With DFT (PBEsol), we obtain for Ti3AlB [Pm-3m] (in the unit cell of Ti3AlC) a total EPC strength λ of 0.424 and a mean free path l_e of conduction electrons at 300 K of 3.057 nm.
Calculations on β-MoB [Cmcm] with DFT (PBEsol) yield a total EPC strength λ of 0.562 and a mean free path l_e of conduction electrons at 300 K of 6.397 nm.
Calculations on SrNa [Pm-3m] with DFT (r2SCAN) yield a total EPC strength λ of 0.126 and a mean free path l_e of conduction electrons at 300 K of 33.38 nm.
Calculations on NiB [Cmcm] (-2.4% (100) biaxial strain) with DFT (PBEsol) yield a total EPC strength λ of 0.191 and a mean free path l_e of conduction electrons at 300 K of 13.57 nm.
Calculations on YMg [Pm-3m] (in the unit cell of YZn) with DFT (PBEsol) yield a total EPC strength λ of 0.416 and a mean free path l_e of conduction electrons at 300 K of 3.482 nm.
With DFT (PBEsol), we obtain for rock-salt YS [Fm-3m] (remark: doubtful) a total EPC strength λ of 0.602.
With DFT (PBEsol), we obtain for rock-salt HfC [Fm-3m] a total EPC strength λ of 0.176 and a mean free path l_e of conduction electrons at 300 K of 24.07 nm.
With DFT (PBEsol), we obtain for cubic Laves phase YAl2 a total EPC strength λ of 0.404 and a mean free path l_e of conduction electrons at 300 K of 6.224 nm.
With DFT (PBEsol), we obtain for CaSn [Cmcm] a total EPC strength λ of 0.383 and a mean free path l_e of conduction electrons at 300 K of 7.673 nm.
Calculations on B2 ZrRu (at 6 gigapascals) with DFT (r2SCAN) yield a total EPC strength λ of 0.161 and a mean free path l_e of conduction electrons at 300 K of 35.62 nm.
Calculations on TaWTiRu [F-43m] (in the unit cell of TaWMoRu) with DFT (r2SCAN) yield a total EPC strength λ of 0.264 and a mean free path l_e of conduction electrons at 300 K of 12.63 nm.
Calculations on B2 MgAg [Pm-3m] with DFT (PBEsol) yield a total EPC strength λ of 0.229 and a mean free path l_e of conduction electrons at 300 K of 25.54 nm.
Calculations on NbTa [Pm-3m] with DFT (PBEsol) yield a total EPC strength λ of 1.093 and a mean free path l_e of conduction electrons at 300 K of 3.207 nm. Measurements on NbTa (alloy, Im-3m) find an electron–phonon coupling constant of 0.78 (by McMillan's formula, from measured Tc and Debye temperature).
With DFT (PBEsol), we obtain for rock-salt ZrN [Fm-3m] (+0.75% shear strain between [110] and [001]) a total EPC strength λ of 0.694 and a mean free path l_e of conduction electrons at 300 K of 6.090 nm. Experiment gives unstrained ZrN (Fm-3m) an electron–phonon coupling constant of 0.67.
With DFT (PBEsol), we obtain for Ag [Fm-3m] a total EPC strength λ of 0.122 and a mean free path l_e of conduction electrons at 300 K of 52.61 nm. In experiments on it, the electron–phonon coupling constant is 0.1 (empirical, from tunnelling, Tc and specific heat).
Calculations on L12 LuPt3 with DFT (PBEsol) yield a total EPC strength λ of 0.279 and a mean free path l_e of conduction electrons at 300 K of 10.38 nm.
Calculations on C15 TaV2 [Fd-3m] (at 4 gigapascals) with DFT (PBEsol) yield a total EPC strength λ of 0.834 and a mean free path l_e of conduction electrons at 300 K of 1.693 nm.
With DFT (r2SCAN), we obtain for B2 CoGa [Pm-3m] a total EPC strength λ of 0.113 and a mean free path l_e of conduction electrons at 300 K of 36.34 nm.
With DFT (r2SCAN), we obtain for rock-salt ScSb [Fm-3m] a total EPC strength λ of 0.093 and a mean free path l_e of conduction electrons at 300 K of 31.14 nm.
Calculations on fluorite-type AuIn2 (at 4 gigapascals) with DFT (PBEsol) yield a total EPC strength λ of 0.335 and a mean free path l_e of conduction electrons at 300 K of 18.46 nm.
With DFT (r2SCAN), we obtain for rock salt ScP [Fm-3m] (at 4 gigapascals) a total EPC strength λ of 0.101 and a mean free path l_e of conduction electrons at 300 K of 36.45 nm.
With DFT (PBEsol), we obtain for Mo [Im-3m] (at 10 gigapascals) (remark: doubtful) a total EPC strength λ of 0.418. Experimentally, Mo (bcc, Im-3m) has an electron–phonon coupling constant of 0.41 (by McMillan's formula, Coulomb pseudopotential taken as 0.13).
Calculations on bct In (under uniaxial strain of +3% in the [100] direction, other dimensions fixed) with DFT (PBEsol) yield a total EPC strength λ of 1.090 and a mean free path l_e of conduction electrons at 300 K of 7.881 nm. In the lab, unstrained In (I4/mmm) shows an electron–phonon coupling constant of 0.805 (tunnelling).
Calculations on TaZn2 [Fd-3m] with DFT (PBEsol) yield a total EPC strength λ of 0.249 and a mean free path l_e of conduction electrons at 300 K of 8.428 nm.
With DFT (r2SCAN), we obtain for fluorite-type CoSi2 (at 4 gigapascals) a total EPC strength λ of 0.374 and a mean free path l_e of conduction electrons at 300 K of 11.71 nm.
Calculations on ZnIn2 [Fm-3m] (in the unit cell of AuIn2) with DFT (r2SCAN) yield a total EPC strength λ of 0.599 and a mean free path l_e of conduction electrons at 300 K of 10.63 nm.
Calculations on B2 SrCd (strained +3.38% in shear between [001] and [110]) with DFT (PBEsol) (remark: doubtful: the k-mesh, or the interpolation on it, may be too coarse) yield a total EPC strength λ of 0.359.
Calculations on Pd [Fm-3m] (at 20 GPa) with DFT (PBEsol) yield a total EPC strength λ of 0.300 and a mean free path l_e of conduction electrons at 300 K of 9.509 nm.
Calculations on cubic Laves phase LaAl2 [Fd-3m] with DFT (r2SCAN) yield a total EPC strength λ of 0.653 and a mean free path l_e of conduction electrons at 300 K of 4.239 nm.
Calculations on AuCu3-type YIn3 (in the unit cell of YSn3) with DFT (r2SCAN) yield a total EPC strength λ of 0.593 and a mean free path l_e of conduction electrons at 300 K of 8.219 nm.
With DFT (PBEsol), we obtain for A15 Mo3Si [Pm-3n] (on the lattice of Mo3Ge) a total EPC strength λ of 0.427 and a mean free path l_e of conduction electrons at 300 K of 6.974 nm.
With DFT (r2SCAN), we obtain for hcp Y (-0.75% (11-20) biaxial strain) a total EPC strength λ of 0.718 and a mean free path l_e of conduction electrons at 300 K of 2.004 nm. In the lab, unstrained Y (α, P63/mmc) shows an electron–phonon coupling constant of 0.3.